compound & space group & system & theory & remark & result & experiment \\
\hline
PrPO$_4$ & P2$_1$/c, No. 14 & T/K = 600 & DFT (r2SCAN) & - & frequency below which phonons contribute 50% of κ$_L$ in 100 nm grains 70 cm-1; frequency below which phonons contribute 90% of κ$_L$ in 100 nm grains 403 cm-1 & - \\
Bi$_6$AuPd & R$\bar{3}$, No. 148 & - & r2SCAN+rVV10 & - & density 11.6 g/cm^3 & - \\
Nb$_2$Mg$_3$O$_8$ & C2/m, No. 12 & uniaxial [001] strain of -1.5% & MACE-MPA-0 (machine-learned potential) & - & min. optical phonon freq. at Γ (imag. as negative) 113.9 cm-1 & - \\
In$_3$Lu$_5$O & I4/mcm, No. 140 & - & DFT (r2SCAN) & - & computed band gap E$_g$ 0.00 eV & - \\
Al$_2$Au$_7$Mg & I4/mmm, No. 139 & - & DFT-PBEsol & - & min. optical phonon freq. at Γ (imag. as negative) 48.20 cm-1 & - \\
Cu$_3$V$_2$Sb$_4$ & P6$_3$/mmc, No. 194 & - & DFT (r2SCAN) & - & compression modulus 98 GPa & - \\
zinc blende GeSi & - & tantalum atom occupying a silicon lattice site, at the defect's most favorable μ limit & r2SCAN with HSE06 band edges & further charges may be stable & E$_{form}$ at the VBM (q = 0) 4.97 eV; E$_{form}$ at the VBM (q = -1) 5.69 eV; E$_{form}$ at the VBM (q = -2) 6.95 eV; E$_{form}$ at the VBM (q = -3) 8.55 eV & - \\
ZrHfO$_4$ & Cmmm, No. 65 & nitrogen atom occupying an oxygen lattice site, at (x, y, z) = (0.3, 0, 0), Wyckoff 4g & r2SCAN with HSE06 band edges & - & luminescence band width at 300 K for capture of an electron by the defect with charge 0 0.66 eV & - \\
AlRuMnW & F$\bar{4}$3m, No. 216 & - & MACE-MPA-0 (machine-learned potential) & - & longitudinal wave speed c$_L$ in a polycrystal 5.801 km/s; polycrystalline transverse sound velocity 2.919 km/s; Debye temperature from elastic constants 407.4 K & - \\
C$_{14}$H$_{12}$MnN$_2$O$_4$S & P$\bar{1}$, No. 2 & - & r2SCAN+rVV10 & - & compression modulus 17 GPa & - \\
CeNb$_{6}$Cl$_{18}$ & R$\bar{3}$, No. 148 & - & r2SCAN+U & - & energy above hull (E$_{hull}$) 0.0 meV per atom; density 3.28 g/cm^3 & - \\
W4Rh & R-3m & on the lattice of Nb4Rh & HSE12s & - & density of states within about 0.2 eV of the Fermi energy 1.055 states/eV per atom & - \\
rutile TiO$_2$ & P4$_2$/mnm, No. 136 & light: sun, lifetime: 1, gap: HSE06, bands: semilocal & HSE06, without spin-orbit coupling & - & computed bandgap of the PV cell absorber 3.38 eV & band gap = 3.1 eV (rutile) \\
4H-SiC & P6$_3$mc, No. 186 & iron atom occupying a carbon lattice site, 2a (0, 0, 0.19) & hybrid DFT (HSE06) & further charges may be stable & zero-phonon line for hole capture in charge state 0 1.91 eV; Franck–Condon relaxation energy on hole trapping by the 0 charge state 0.50 eV; mean energy of the phonons coupled to hole capture by a centre of charge 0 71 meV; lower-bound Huang-Rhys factor for capture of a hole by the defect with charge 0 7.0; peak photon energy emitted if hole capture by the 0 charge state is radiative 1.41 eV & - \\
Ag$_5$As & Amm2, No. 38 & - & DFT (r2SCAN) & - & V/N 17.7 Å³ per atom & - \\
rutile SnO2 & P42/mnm & +1.6% uniaxial strain along [110] & hybrid DFT (HSE06) & - & V/N 12.2 Å³ per atom & unstrained SnO2 (P42/mnm): volume = 11.92 Å³/atom (diffraction) \\
ZrNiBi$_2$O$_6$ & P2$_1$/c, No. 14 & T/K = 300 & r2SCAN+U & - & phonon thermal conductivity in the a direction inside one 100 nm grain 1.5 W/(m K); κ$_L$ ∥ b (within one 100 nm grain) 1.4 W/(m K); grain-interior phonon thermal conductivity parallel to c at 100 nm grain size 1.4 W/(m K) & - \\
VTe$_2$ & R3m, No. 160 & - & hybrid DFT (HSE06) & - & computed E$_g$ (monolayer) 0.61 eV & - \\
CsRb3Ag2Bi2 & Pm & - & r2SCAN+rVV10 & - & occupation n_5p per Cs atom 6.0; occupied Cs 5p band centre relative to the VBM -9.43 eV; occupation n_4p per Rb atom 6.0; occupied Rb 4p band centre relative to the VBM -12.08 eV; occupation n_4d per Ag atom 9.9; occupied Ag 4d band centre relative to the VBM -3.82 eV & - \\
RuMnSrGe$_2$ & I$\bar{4}$m2, No. 119 & - & DFT (r2SCAN) & - & Re ε$_r$ at 633 nm wavelength 5.3; ε″(633 nm) 15 & - \\
PtNiY$_2$ & P2$_1$/m, No. 11 & - & DFT (r2SCAN) & - & occupation n_4d per Y atom 2.0; occupied Y 4d band centre relative to E$_F$ -2.31 eV; occupation n_3d per Ni atom 8.9; occupied Ni 3d band centre relative to E$_F$ -1.68 eV; occupation n_5d per Pt atom 9.0; occupied Pt 5d band centre relative to E$_F$ -3.59 eV & - \\
Mo$_2$SrBaO$_6$ & P4/mmm, No. 123 & - & DFT (r2SCAN) & - & G-modulus 91 GPa; elastic modulus 235 GPa & - \\
Sc$_4$PI$_5$ & C2/m, No. 12 & - & r2SCAN+rVV10 & - & average Bader charge of Sc 1.53 e; average Bader charge of P -2.37 e; average Bader charge of I -0.75 e & - \\
C8H16CaO9P2 & C2/c & - & hybrid DFT (HSE06) & - & computed band gap E$_g$ 5.16 eV & - \\
non-crystalline (Ti$_{0.54}$Si$_{0.46}$)O$_2$ & - & - & DFT (r2SCAN) & a learned potential made the glass & static relative permittivity ε$_r$ 10.2 & - \\
LiNH2SO3 & Pca21 & - & DFT (r2SCAN) & - & upper-bound estimate of the polarization reversal barrier E$_b$ 284 meV per atom; upper bound on the polar well depth 4.7 meV per atom; E$_{nonpolar}$ − E$_{polar}$ 4.7 meV per atom & - \\
C$_{12}$H$_{12}$Br$_2$CdN$_2$ & C2/c, No. 15 & - & r2SCAN with spin–orbit coupling & - & electronic band gap at the r2SCAN+SOC level 2.77 eV & - \\
Te & P3$_1$21, No. 152 & shear strain of +5.4% between the [11$\bar{2}$0] and [1$\bar{1}$00] directions & DFT (LDA) & - & computed minimum vertical band gap 0.399 eV & unstrained Te (P3121): band gap = 0.33 eV (0 K) \\
SrMg6Zn3 & P21/m & - & r2SCAN+rVV10 & - & compression modulus 42 GPa & - \\
In0.5625Ga0.4375As/In0.4375Ga0.5625As0.5625Sb0.4375 on InP(001) & - & - & HSE06 with spin–orbit coupling & - & conduction band offset ΔE$_c$ (positive if lower in In$_{0.5625}$Ga$_{0.4375}$As) 0.272 eV; valence band offset ΔE$_v$ (positive if lower in In$_{0.4375}$Ga$_{0.5625}$As$_{0.5625}$Sb$_{0.4375}$) -0.460 eV; computed bandgap of In$_{0.5625}$Ga$_{0.4375}$As 0.601 eV; computed bandgap of In$_{0.4375}$Ga$_{0.5625}$As$_{0.5625}$Sb$_{0.4375}$ 0.412 eV & - \\
2H β-GaSe & - & uniaxial [11$\bar{2}$0] strain of +2% & HSE06+D3 & - & computed band gap E$_g$ 1.74 eV & unstrained GaSe (P63/mmc): band gap = 2.0 eV \\
TlVO$_2$(SO$_4$)·3H$_2$O & P2$_1$, No. 4 & mobile electrons & r2SCAN with spin–orbit coupling & The electrons are so heavy that they may hop rather than move in bands, which the calculation assumes & thermoelectric power (TEP) at 600 K with doping of 1e+18 per cubic centimetre -788 μV K⁻¹; thermoelectric power (TEP) at 600 K with doping of 1e+19 per cubic centimetre -590 μV K⁻¹; thermoelectric power (TEP) at 600 K with doping of 1e+20 per cubic centimetre -391 μV K⁻¹; thermoelectric power (TEP) at 600 K with doping of 1e+21 per cubic centimetre -188 μV K⁻¹ & - \\